Simulation summary

compound, space group, case, method, remark, result, experiment
La8CoPt2, C2/m, -, r²SCAN, -, net spin moment μ_S from a spin-orbit calculation 0.70 μB per formula unit, -
Ta2AuZn, P4mm, -, r²SCAN, -, avg. Bader charge (Ta) 0.40 e; avg. Bader charge (Au) -0.77 e; avg. Bader charge (Zn) -0.04 e, -
BaNd2CoO5, Immm, -, r²SCAN+U, 4f levels left out, formation energy relative to the convex hull 0.0 meV/atom; volumetric mass density 6.94 g/cm3; net magnetic moment excluding 4f moments 0.00 μB per formula unit, -
I4/mmm MoSi2(001) on R-3m NaInSe2(10-14), -, -, r²SCAN+rVV10, this method failed a lab check: work of separation, work of interfacial separation 0.84 J/m^2, -
Ti6SiN4, Cmcm, (130) surface, r²SCAN, -, work function φ 3.51 eV, -
Ba4Hf3TiO12, Amm2, -, r²SCAN, signs depend on the cell's orientation, r51 (electronic contribution) 0.48 pm/V; r33 (electronic contribution) 0.55 pm/V; r13 (electronic contribution) 0.46 pm/V; r42 (electronic contribution) 0.03 pm/V; r23 (electronic contribution) 0.03 pm/V, -
CrNi12Cu3, P4/mmm, -, r²SCAN, -, DOS at E_F 0.86 per eV per atom, -
(10-10)-oriented Cs3In2Br9 surface, P63/mmc, terminated by half a layer of Cs over Br, r²SCAN+rVV10, -, directionally averaged tensile surface stress 0.0 N/m, -
Cs3Bi2Br6Cl3, P-3m1, -, r²SCAN shifted to the HSE06 gap + SOC, -, calculated absorption threshold measured from the band-gap energy 0.16 eV; direct absorption onset at α = 10 μm⁻¹ 2.83 eV; direct contribution to the absorption coefficient at 589 nm 0.00 per μm; limiting efficiency of a 0.5-micrometre-thick solar cell based on the direct absorption spectrum 9.9 %, -
Pbam Pb3O4(100) on P4mm BaTiO3(110), -, -, r²SCAN+rVV10, -, work of interfacial separation 1.04 J/m^2; minimum atom–atom distance between film and substrate 2.01 Å; interfacial dipole shift 0.09 eV, -
SrPdS2, Cmcm, -, r²SCAN, -, average Bader volume of Sr 19.4 Å³; average Bader volume of Pd 20.2 Å³; average Bader volume of S 27.2 Å³, -
Ca4ScMg5, P4/mmm, -, r²SCAN, "metallic, and in good metals electrons carry most of the heat", ratio of bulk to shear moduli (K/G) 1.67; longitudinal elastic wave velocity (v_l) 5.41 km/s; S-wave velocity V_S 3.12 km/s; average acoustic velocity 3.46 km/s; Debye temp. 334 K; minimal lattice thermal conductivity (k_min) 0.68 W/(m K), -
Rb3Sc2TiTe6, C2/m, -, r²SCAN+rVV10 shifted to the HSE06 gap, -, calculated absorption threshold measured from the band-gap energy 0.45 eV; direct absorption onset at α = 10 μm⁻¹ 2.45 eV; direct contribution to the absorption coefficient at 589 nm 6.4 per μm; limiting efficiency of a 0.5-micrometre-thick solar cell based on the direct absorption spectrum 23.0 %, -
MnHf(AsO4)2, I-4m2, at 300 K, r²SCAN+U, -, median mean free path (MFP) of heat-conducting phonons 27 nm; median v_g (heat carriers) 3.1 km/s; median τ of heat-carrying phonons 8.7 ps, -
Y3Rh9Sn3P2, P-62m, -, HSE, -, calculated band gap 0.00 eV, -
TiNBr, R-3m, -3% uniaxial strain along [11-20], r²SCAN+D3(BJ), -, lowest optical phonon frequency at Γ (imaginary shown as negative) 81.51 cm-1, -
La3N2S, P-3m1, -, r²SCAN, -, DOS at E_F 0.22 per eV per atom, -
RbCu2ZrCl8, P-1, -, r²SCAN+rVV10, -, electron effective mass at 4° from the b axis 5.6 m₀; m_e* at 14° from [10−1] 36 m₀, -
Hg2V2O7, C2/m, -, GGA-PBEsol, -, atomic volume 14.7 Å³ per atom, Hg2V2O7 (Pnma): volume 12.73 Å³/atom (diffraction)
CoIn4, Im-3m, -, r²SCAN, -, "Re ε_r at 633 nm wavelength 1.1; optical dielectric constant (imaginary part, 633 nm) 19", -
Ag6GeO4(SO4), I41/amd, -, HSE06 + SOC, -, m_e* (lightest direction) 0.49 m₀; electron effective mass along the heaviest direction 0.69 m₀; m*_DOS (electrons) 0.60 m₀; 300 K effective density of conduction-band states N_C 1.2e+19 cm^-3; hole effective mass m_p* 1.3 m₀; m_h* in the lightest direction 1.1 m₀, -
Ag8Ga, I4/mmm, -, GFN1-xTB (tight binding), -, lowest optical phonon frequency at Γ (imaginary shown as negative) 66.76 cm-1, -
NaEuW2O8, I-4, -, r²SCAN, -, heat of formation -2.60 eV per atom, -
Cu4HfTe4, I-42m, -, GGA-PBEsol, -, elastic constant C13 47.97 GPa; elastic constant C33 100.7 GPa; elastic constant C44 33.15 GPa; ν_VRH 0.294; polycrystalline longitudinal elastic wave velocity v_l 3.717 km/s; polycrystalline transverse sound velocity 2.008 km/s, -